{"formula": "VTeH7C2NO5 (P21/c, Z = 4, 100 K, diffraction)", "source": "measured", "conventional cell volume [Å³]": 673.4}
{"formula": "Ni2P (P-62m, 9 atoms per cell, diffraction)", "source": "measured", "conventional cell volume [Å³]": 100.3}
{"formula": "AgAlS2 (chalcopyrite, I-42d, 16 atoms per cell)", "source": "measured", "conventional cell volume [Å³]": 332.8}
{"formula": "Hg2Cl2 (calomel, I4/mmm, Z = 2)", "source": "measured", "conventional cell volume [Å³]": 218.8}
{"formula": "H4RhC5N2ClO2 (P21/c, 60 atoms per cell, 180 K, diffraction)", "source": "measured", "conventional cell volume [Å³]": 797.7}
{"formula": "CO2 (Pa-3, Z = 4, diffraction)", "source": "measured", "conventional cell volume [Å³]": 178.5}
{"formula": "CeRu4P12 (filled skutterudite, Im-3, Z = 2)", "source": "measured", "conventional cell volume [Å³]": 519.3}
{"formula": "W2C (Mo2C type, P-3m1, Z = 1)", "source": "measured", "conventional cell volume [Å³]": 36.93}
{"formula": "KSrBe2B2O6F (P63/m, 26 atoms per cell, 293 K, diffraction)", "source": "measured", "conventional cell volume [Å³]": 296}
{"formula": "Cs2Ca2Be3F12 (P213, Z = 4, diffraction)", "source": "measured", "conventional cell volume [Å³]": 1215}
{"formula": "Li3P (P63/mmc, Z = 2, diffraction)", "source": "measured", "conventional cell volume [Å³]": 119.3}
{"formula": "CaAg2Ge2 (I4/mmm, 10 atoms per cell, diffraction)", "source": "measured", "conventional cell volume [Å³]": 204.9}
{"formula": "C22H18Cl2N2Pd (P-1, 45 atoms per cell, 200 K, diffraction)", "source": "measured", "conventional cell volume [Å³]": 499.9}
{"formula": "LiZnAs (antifluorite type, F-43m, Z = 4)", "source": "measured", "conventional cell volume [Å³]": 207.5}
{"formula": "C6H3OS (P21/c, 44 atoms per cell, 95 K, diffraction)", "source": "measured", "conventional cell volume [Å³]": 495.4}
{"formula": "ZrO2 (Pbca, Z = 8, powder, time-of-flight neutron diffraction)", "source": "measured", "conventional cell volume [Å³]": 270.2}
{"formula": "LaCrO3 (Pnma, Z = 4, powder, X-ray diffraction)", "source": "measured", "conventional cell volume [Å³]": 234.6}
{"formula": "Na2S (antifluorite, Fm-3m, 12 atoms per cell)", "source": "measured", "conventional cell volume [Å³]": 277.9}
{"formula": "LiGeSe2 (P-1, 24 atoms per cell, 296 K, diffraction)", "source": "measured", "conventional cell volume [Å³]": 556}
{"formula": "Cu2HgSnSe4 (stannite, I-42m, 16 atoms per cell, 300 K)", "source": "measured", "conventional cell volume [Å³]": 388.6}
{"formula": "C3H6P6ON7Cl9 (P-1, Z = 2, 120 K, diffraction)", "source": "measured", "conventional cell volume [Å³]": 1081}
{"formula": "Na3VB6O13 (P212121, 92 atoms per cell, 273 K, diffraction)", "source": "measured", "conventional cell volume [Å³]": 990.7}
{"formula": "NbS (NiAs type, P63/mmc, Z = 2, 298 K)", "source": "measured", "conventional cell volume [Å³]": 61.67}
{"formula": "Fe3C (Pnma, 16 atoms per cell, diffraction)", "source": "measured", "conventional cell volume [Å³]": 154.3}
{"formula": "Sr(FeSb3)4 (Im-3, 34 atoms per cell, powder X-ray diffraction)", "source": "measured", "conventional cell volume [Å³]": 772.9}
{"formula": "InBO3 (G0_1 (calcite type), R-3c, hexagonal axes, Z = 6)", "source": "measured", "conventional cell volume [Å³]": 306.5}
{"formula": "La3TiCl5O4 (Pnma, 52 atoms per cell, single crystal, single-crystal structure determination)", "source": "measured", "conventional cell volume [Å³]": 1005}
{"formula": "Gd2Tl (P63/mmc, Z = 2, diffraction)", "source": "measured", "conventional cell volume [Å³]": 170}
{"formula": "ZnCu2H4S2O8 (P21/c, Z = 2, 293 K, diffraction)", "source": "measured", "conventional cell volume [Å³]": 354.9}
{"formula": "CsHg2Br5 (P21/m, Z = 2, diffraction)", "source": "measured", "conventional cell volume [Å³]": 563}
{"formula": "AgCl (Fm-3m, 8 atoms per cell, single crystal)", "source": "measured", "conventional cell volume [Å³]": 167.6}
{"formula": "Na2Ca3Al2F14 (I213, Z = 4, diffraction)", "source": "measured", "conventional cell volume [Å³]": 1079}